Simulation summary

| crystal | space group | system | theory | remark | result | lab value |
|---|---|---|---|---|---|---|
| monoclinic Na₃GdBr₆ | P2₁/c | - | r2SCAN+rVV10 | - | volume 28.9 A^3/atom | - |
| orthorhombic W₄Rh₅Cu | Pmmm | - | r2SCAN | - | average QTAIM charge of W 0.75 e; average QTAIM charge of Rh -0.61 e; average QTAIM charge of Cu 0.07 e | - |
| GaRh3O6 | Pc | temperature: 900, bands: hse06, carriers: electrons, doping: 19 | strained cells' stresses (r2SCAN) | - | longitudinal elastic stiffness given to AMSET 386 GPa | - |
| monoclinic Hf₂Ga₂Al₃ | C2/m | - | r2SCAN | - | 450 nm reflectance 52 %; 550 nm reflectance 50 %; 633 nm reflectance 51 %; 650 nm reflectance 51 % | - |
| orthorhombic CsI₃ | Pnma | - | r2SCAN+rVV10 | - | electron density-of-states effective mass 6.6 m_e; effective conduction band density of states (300 K) 4.3e+20 per cm³; spacing of the two lowest CBs 0.00 eV; effective hole mass 3.1 m_e; valence-band density-of-states effective mass 4.9 m_e; effective valence band density of states (300 K) 2.8e+20 per cm³ | - |
| GaIrO4 | P21/c | - | r2SCAN | - | bulk modulus 236 GPa | - |
| Ni | Fm-3m | - | revPBE+D3 | - | volume 10.4 A^3/atom | volume 10.94 Å³/atom (diffraction) |
| monoclinic Tb₆C₃Se₂ | C2/m | - | r2SCAN | - | density 8.00 g/cm³; signed distance to the hull of all other phases (positive above) -7 meV/atom; total density of states (TDOS) at EF 0.32 per eV per atom | - |
| InGaS3 | R3m | (0001) surface | r2SCAN+rVV10 | may be polar | surface energy per unit area 0.23 J m⁻² | - |
| monoclinic Hf₄MoS | C2/m | - | r2SCAN | - | 450 nm reflectance 50 %; 550 nm reflectance 54 %; 633 nm reflectance 53 %; 650 nm reflectance 53 % | - |
| K2MgRuH6 | P-3m1 | at 300 K | r2SCAN | - | heat-carrier mean free path (median) 24 nm; median speed of heat-carrying phonons 4.6 km/s | - |
| triclinic K₂Co(H₂P₂O₇)₂·2H₂O | P1̄ | - | r2SCAN+U | - | H a-axis RMS displacement at 298 K 0.179 angstrom; RMS atomic displacement (H, b axis, 298 K) 0.172 angstrom; √⟨u_c²⟩ of H at 298 K 0.164 angstrom; P a-axis RMS displacement at 298 K 0.102 angstrom; RMS atomic displacement (P, b axis, 298 K) 0.114 angstrom; √⟨u_c²⟩ of P at 298 K 0.104 angstrom | - |
| CaPbMnCl6 | P-31c | - | r2SCAN+U+rVV10 shifted to the HSE06 gap | - | absorption threshold for vertical transitions at α = 1 μm⁻¹ 4.79 eV; computed energy difference ΔE (absorption onset minus band gap) 0.08 eV; absorption threshold for vertical transitions at α = 10 μm⁻¹ 4.99 eV; direct absorption coefficient at 589 nm 0.00 per μm; ideal solar cell efficiency for a 0.5 μm thick absorber with direct absorption only 0.0 % | - |
| Sc3Mn3Al7Si5 | P63/mmc | - | r2SCAN | - | principal EFG component Vzz at the Sc site -0.37 ×10²¹ V/m²; EFG asymmetry parameter η at the Sc site 0.34; magnitude of e²qQ/h at the Sc site 1.99 MHz; max. NQR freq. (Sc) 0.421 MHz; principal EFG component Vzz at the Mn site -3.64 ×10²¹ V/m²; EFG asymmetry parameter η at the Mn site 0.58 | - |
| hexagonal Y₂Ru₃Ir | P6₃/mmc | 99Ru nuclear gamma resonance (NGR) spectrum | r2SCAN | - | δIS (Ru, rel. to Ru metal) 0.14 mm/s; quadrupolar coupling constant at the Ru nucleus 0.10 mm/s; principal EFG component Vzz at the Ru site 1.26 ×10²¹ V/m²; EFG asymmetry parameter η at the Ru site 0.92 | - |
| trigonal Pd₉Ag₂Au | P3̄m1 | - | N12 | - | electronic DOS in a window of about ±0.4 eV centered on the Fermi energy 1.088 states/eV per atom; Pd₃Ag–Pd₃Au mixing energy (Pm3̄m endmembers as reference) -2.677 meV/atom | - |
| orthorhombic RuCo₄Cu₃ | Pmmm | - | PBEsol | - | formation energy per atom 0.23 eV/atom | - |
| monoclinic Li₂Fe(SO₄)₂ | - | at 300 K | r2SCAN+U | - | ω at 50% κph accumulation (100 nm grains) 68 cm⁻¹; ω at 90% κph accumulation (100 nm grains) 175 cm⁻¹ | - |
| Y4Au3Ge | Pmm2 | - | r2SCAN | - | modulus of rigidity (G) 30.6 GPa; elastic modulus 82.2 GPa; Poisson's ratio 0.34; density 8.88 g/cm³; bulk modulus B 87.3 GPa; universal anisotropy 1.6 | - |
| Ni(111)–ZrSiO₄(101) (zircon structure) interface | - | - | r2SCAN+rVV10 | - | interfacial distance 2.08 angstrom | - |
| monoclinic CaNiF₅ | P2₁/c | - | r2SCAN+U | - | closest Ni–F contact distance 1.78 angstrom; closest Ca–F contact distance 2.21 angstrom | - |
| CoCr2Se4 | C2/m | - | r2SCAN shifted to the HSE06 gap | - | refractive index along the b axis at 589 nm 3.79; refractive index at 589 nm in a direction 30° from the a axis 4.12; n(589 nm) at 58° from c 4.17 | - |
| orthorhombic NiPd₁₄Sb | Amm2 | - | r2SCAN with spin–orbit coupling | - | spin magnetization 0.17 T | - |
| tetragonal MgZn₂SSe₂ | I4̄m2 | +2% biaxial strain in the (100) plane | PET-OMAD-S (machine-learned potential) | - | energy relative to the unstrained structure 6.132 meV/atom; average in-plane normal stress (+ tensile, − compressive) 2.159 GPa | - |